- LaBi$_{2}$O$_{4}$Br [#123], -1.6% uniaxial strain along [100]: r2SCAN+D3(BJ)-ATM static ε$_{r}$ 28.7
- Rb$_{2}$CdF$_{2}$Br$_{2}$ [#139], on the lattice of Rb2CdF2Cl2: GGA-PBEsol static ε$_{r}$ 6.5
- hafnon (HfSiO$_{4}$): r2SCAN meta-GGA static ε$_{r}$ 11.4 [expt.: static permittivity 9.71 (powder, LCR meter at 1 MHz)]
- Cs$_{2}$PdF$_{6}$ [#164], at 5 GPa: r2SCAN+D3(BJ) static ε$_{r}$ 4.8
- tetragonal Li2RuF6 [P4_2/mnm]: r2SCAN and HSE06 static ε$_{r}$ 6.5
- Ba2HfP2N6 [R-3m]: r2SCAN meta-GGA static ε$_{r}$ 18.8
- Bi$_{2}$Hg$_{3}$S$_{2}$Cl$_{8}$ [#12]: r2SCAN and r2SCAN+rVV10 static ε$_{r}$ 15.9
- Mg$_{2}$Cd$_{3}$STe$_{4}$ [#44]: GGA-PBEsol (remark: doubtful) static ε$_{r}$ 10.1
- AgAuBi2O4 [C2/m]: r2SCAN meta-GGA static ε$_{r}$ 23.4